| composition | conventional cell volume [Å³], lab-measured |
|---|---|
| SiC (R3m, hexagonal axes, 54 atoms per cell, diffraction) | 558.3 |